In experiments on Pt3Al (P4/mbm), the formation enthalpy is -280 kJ/mol (quoted from the de Boer 1988 and Pretorius 1991 compilations). r2SCAN gives cubic Pt3Al a formation energy per atom of -0.72 eV atom⁻¹.
HSE06 gives triclinic BaY2Si2O7F2 [P-1, no. 2] an ε∞ of 2.90, an optical refractive index of 1.70, a refractive index anisotropy (Δn) of 0.025, a sub-bandgap reflectance of 0.068 and an αel of 17.3 Å³ per formula unit.
r2SCAN gives Ni3Rh2Te8 [C2/m] a net magnetization of 0.00 μB per atom.
r2SCAN+rVV10 predicts that the (130) surface of Sn5TeSe4 [I4] (ending in Sn5TeSe4 over Sn5TeSe4) has a displacement of surface tellurium atoms away from the middle of the slab of 0.10 angstrom.
r2SCAN gives tetragonal Ca5Si2As [I4/mcm, no. 140] a ⟨V_Bader⟩(Ca) of 16.1 Å^3, a ⟨V_Bader⟩(Si) of 37.6 Å^3 and a ⟨V_Bader⟩(As) of 47.8 Å^3.
AM05 predicts that Na2HfWO6 [R-3] has an average electronic part of the relative permittivity of 5.295, an orientationally averaged refractive index in the long-wavelength limit of 2.301 and a birefringence (ne − no) of 0.029.
r2SCAN predicts that monoclinic Ca3Pd7Bi4 [C2/m, no. 12] has a shortest Pd–Bi distance of 2.68 angstrom, a NN Pd–Pd separation of 2.79 angstrom and a shortest Ca–Pd distance of 2.94 angstrom.
r2SCAN predicts that cubic CoRhIn2 [Fm-3m, no. 225] has an elastic shear modulus of 58 GPa and a Young's modulus of elasticity of 153 GPa.
HSE06 predicts that cubic GaMo4S8 [F-43m, no. 216] has a magnitude of the largest Mo magnetic moment within atomic spheres of 0.18 Bohr magnetons.
r2SCAN gives orthorhombic Sc4CuGaO [Cmcm, no. 63] a Cu-site Vzz of 10.5 ×10²¹ V/m², a ηQ(Cu) of 0.01, a magnitude of the Cu quadrupole coupling constant of 55.6 MHz, a highest nuclear quadrupole resonance frequency of copper of 27.8 MHz, a Ga-site Vzz of 0.97 ×10²¹ V/m² and a ηQ(Ga) of 0.26.
r2SCAN+rVV10 shifted to the HSE06 gap gives orthorhombic FrAgPuS3 [Cmcm, no. 63] a n∞ of 2.59, an ε∞ of 6.69, a RI at 589 nm of 3.12, a long-wavelength birefringence of 0.549, an optical birefringence at 589 nm of 1.622 and a direct optical absorption onset E_onset at 1 μm⁻¹ of 1.61 eV.
PBEsol predicts that rhombohedral RbK2LuBr6 [R3, no. 146] has a lowest q = 0 optical phonon frequency ν_opt (minus sign if imaginary) of 36.57 cm⁻¹, an average electronic part of the relative permittivity of 2.762, an orientationally averaged refractive index in the long-wavelength limit of 1.662 and a birefringence (ne − no) of -0.002.
r2SCAN gives the (-112) surface plane of triclinic Gd5Te7 [P-1, no. 2] a surface energy of 0.39 J/m2.
r2SCAN gives YSc2AuN [P4/mmm] a mean atoms-in-molecules (AIM) charge on Y of 1.71 e, a mean atoms-in-molecules (AIM) charge on Sc of 1.56 e, a mean atoms-in-molecules (AIM) charge on Au of -2.80 e and a mean atoms-in-molecules (AIM) charge on N of -2.04 e.
r2SCAN gives V2CrNi [P4/mmm] a V 3d contribution to N(EF) in states per eV per V atom of 0.57, a Cr 3d contribution to N(EF) in states per eV per Cr atom of 0.32 and a Ni 3d contribution to N(EF) in states per eV per Ni atom of 0.48.
r2SCAN+rVV10 gives Cd(N2H5)2(SO4)2 [P-1] an electron DOS effective mass of 0.87 m_e, an effective density of states in the conduction band at room temperature of 2e+19 cm^-3, an energy separation to the next conduction band of 1.98 eV, a valence-band hole effective mass of 3.1 m_e, an effective hole mass for density of states calculations of 4.4 m_e and a NV (300 K) of 2.4e+20 cm^-3.
r2SCAN+rVV10 gives PtTe [R-3m] (remark: metallic, and in good metals electrons carry most of the heat) an electronic thermal conductivity at room temperature from the Wiedemann–Franz law (r2SCAN) of 55 W m-1 K-1, a bulk-to-shear modulus ratio of 5.84, a longitudinal elastic wave velocity (vl) of 2.43 km s⁻¹, a sound velocity vT (shear mode) of 0.91 km s⁻¹, a Debye velocity of 1.03 km s⁻¹, a Debye temp. of 106 K and a minimum lattice thermal conductivity κ_min of 0.28 W m-1 K-1.
PET-OMAD-S (machine-learned potential) gives tetragonal Sc8Zr2ZnHg [I4/mmm, no. 139] (+2% [110] uniaxial strain) (remark: without LO-TO splitting) a maximum zone-center phonon frequency (no LO-TO splitting) of 206 cm⁻¹.
HSE06 gives orthorhombic Sc3As2S [Immm, no. 71] (remark: without LO-TO splitting) a maximum zone-center phonon frequency (no LO-TO splitting) of 281 cm⁻¹.
r2SCAN+U gives monoclinic Na2CuP4O12 [C2/c, no. 15] an energy separation between the spin-up and spin-down valence band maxima of 0.07 eV and a fully spin-polarised energy range at the bottom of the conduction band of 2.88 eV.
PBEsol gives the (101) surface plane of tetragonal La3W2N6 [I4/mmm, no. 139] (thickness t = 3.9 Å) a work function φ of 2.38 eV.
r2SCAN+rVV10 gives Ba2Mn2Sb2O [P63/mmc] (at 300 K) a cutoff frequency for 50% of the phonon heat transport in 100 nm grains of 60 cm⁻¹ and a cutoff frequency for 90% of the phonon heat transport in 100 nm grains of 98 cm⁻¹.
r2SCAN predicts that hexagonal Nb2CoZn3 [P6_3/mmc, no. 194] has a color coordinate L* of 79, a CIELAB a* of 1, a CIELAB b* (+ yellow, − blue) of 2 and a CIELAB chroma C* of 2.
HSE06 with spin–orbit coupling gives the InxGa1−xP (x = 0.5)–In0.3125Al0.125Ga0.5625P heterointerface, strained to GaAs (001) a CBO (In0.3125Al0.125Ga0.5625P − In0.5Ga0.5P) of 0.0904 eV, a VBO (In0.5Ga0.5P − In0.3125Al0.125Ga0.5625P) of -0.00725 eV, a calculated Eg(In0.5Ga0.5P) of 1.94 eV and a calculated Eg(In0.3125Al0.125Ga0.5625P) of 2.02 eV.